Task: estimate the DFT-PBEsol result for SrAl2Si2 in #164.
Answer: density of states within about 0.2 eV of the Fermi level 0.150 states/eV per atom, Drude plasma energy (mean over directions) 2.075 eV, Drude plasma energy (in the basal plane) 2.341 eV, Drude plasma energy (along c) 1.398 eV, resistivity times mean free path, ρλ (mean over directions) 58.17 10⁻¹⁶ Ω m² and resistivity times mean free path, ρλ (in the basal plane) 48.08 10⁻¹⁶ Ω m²

Task: estimate the DFT (r2SCAN) result for Nb2ZrC in #194.
Answer: density of states within about 0.2 eV of the Fermi level 0.937 states/eV per atom

Task: estimate the DFT (LDA) result for MgLa in Pm-3m (on the lattice of MgY).
Answer: density of states within about 0.2 eV of the Fermi level 0.867 states/eV per atom, mean Fermi velocity 4.712 10⁵ m/s, Drude plasma energy (mean over directions) 4.845 eV and resistivity times mean free path, ρλ (mean over directions) 11.24 10⁻¹⁶ Ω m²

Q: What does PBE+SOC give for fluorite-type LaH2 in Fm-3m?
A: The density of states within about 0.2 eV of the Fermi level is 0.319 states/eV per atom and the mean Fermi velocity is 5.058 10⁵ m/s.

Task: estimate the r2SCAN+rVV10 result for Ge2SiC in P-4m2 (+3% biaxial strain in the (001) plane, other dimensions held).
Answer: density of states within about 0.2 eV of the Fermi level 0.043 states/eV per atom, energy relative to the unstrained cell 23.45 meV/atom and mean in-plane stress, positive in tension 7.146 GPa

Task: estimate the DFT-PBEsol result for zirconium monosulfide in #129 (+4.5% shear strain between [100] and [001]).
Answer: density of states within about 0.2 eV of the Fermi level 0.649 states/eV per atom, Drude plasma energy (mean over directions) 6.169 eV, resistivity times mean free path, ρλ (mean over directions) 8.536 10⁻¹⁶ Ω m², energy relative to the unstrained cell 3.566 meV/atom and shear stress 1.611 GPa

Task: estimate the DFT (r2SCAN) result for ReAl2 in #194.
Answer: density of states within about 0.2 eV of the Fermi level 0.319 states/eV per atom, Drude plasma energy (mean over directions) 3.623 eV, Drude plasma energy (in the basal plane) 4.145 eV, Drude plasma energy (along c) 2.240 eV, resistivity times mean free path, ρλ (mean over directions) 19.43 10⁻¹⁶ Ω m² and resistivity times mean free path, ρλ (in the basal plane) 15.44 10⁻¹⁶ Ω m²

Q: What does DFT-PBE give for KSn in #63?
A: The density of states within about 0.2 eV of the Fermi level is 0.468 states/eV per atom.

Task: estimate the AM05 result for Ni2NBr in #156.
Answer: density of states within about 0.2 eV of the Fermi level 0.976 states/eV per atom

Task: estimate the DFT (r2SCAN) result for rock-salt zirconium mononitride (+2.4% biaxial strain in the (001) plane).
Answer: density of states within about 0.2 eV of the Fermi level 0.333 states/eV per atom, mean Fermi velocity 10.07 10⁵ m/s, Drude plasma energy (mean over directions) 8.621 eV, Drude plasma energy (in the basal plane) 8.493 eV, Drude plasma energy (along c) 8.872 eV and resistivity times mean free path, ρλ (mean over directions) 6.946 10⁻¹⁶ Ω m²
As measured, ZrN (Fm-3m) has a plasma energy of 7.66 eV (film, 295 K, Drude-Lorentz fit to published optical spectra).

Task: estimate the DFT-PBEsol result for a (010)-oriented surface of lautite (CuAsS) (7.5 Å film).
Answer: density of states within about 0.2 eV of the Fermi level 0.306 states/eV per atom

Task: estimate the DFT (r2SCAN) result for AlInAu2Sb4 in #16.
Answer: density of states within about 0.2 eV of the Fermi level 0.474 states/eV per atom

Task: estimate the rSCAN result for hcp Re in P63/mmc.
Answer: density of states within about 0.2 eV of the Fermi level 0.729 states/eV per atom and mean Fermi velocity 5.270 10⁵ m/s

Task: estimate the LDA (VWN) result for niobium metal in #229 (at 2 GPa).
Answer: density of states within about 0.2 eV of the Fermi level 1.518 states/eV per atom and mean Fermi velocity 5.657 10⁵ m/s

Q: What does DFT (LDA) give for AuAlCl4 in #166?
A: The density of states within about 0.2 eV of the Fermi level is 0.647 states/eV per atom.

Task: estimate the DFT (r2SCAN) result for rhombohedral antimony (+0.5% uniaxial strain along [1-100]) (remark: doubtful).
Answer: density of states within about 0.2 eV of the Fermi level 0.080 states/eV per atom

Q: What does revTPSS give for Cr4AlSnC2 in #187 (+1.2% biaxial strain in the (0001) plane)?
A: The density of states within about 0.2 eV of the Fermi level is 0.718 states/eV per atom, the spin polarisation near the Fermi level is 12.88 % and the largest spin moment on one atom is 1.013 μB.

Task: estimate the WC result for L12 scandium trialuminide.
Answer: density of states within about 0.2 eV of the Fermi level 0.323 states/eV per atom

Task: estimate the LDA+SOC result for shandite-type Ni3Sn2S2 (+2.4% uniaxial strain along [0001], other dimensions held).
Answer: density of states within about 0.2 eV of the Fermi level 0.545 states/eV per atom

Task: estimate the r2SCAN+rVV10 result for a two-dimensional structure of MoReS4 in #8 (2 layers).
Answer: density of states within about 0.2 eV of the Fermi level 0.445 states/eV per atom

Task: estimate the DFT-PBE result for TaMo2 in #139.
Answer: density of states within about 0.2 eV of the Fermi level 0.437 states/eV per atom and mean Fermi velocity 7.728 10⁵ m/s

Q: What does DFT (LDA) give for RbBi2 in Fd-3m (remark: doubtful)?
A: The density of states within about 0.2 eV of the Fermi level is 0.295 states/eV per atom.

Task: estimate the WC result for PdAuSn in #139 (on the lattice of CuAuSn).
Answer: density of states within about 0.2 eV of the Fermi level 0.436 states/eV per atom

Q: What does DFT-PBE give for YMgGe in #194?
A: The density of states within about 0.2 eV of the Fermi level is 0.482 states/eV per atom.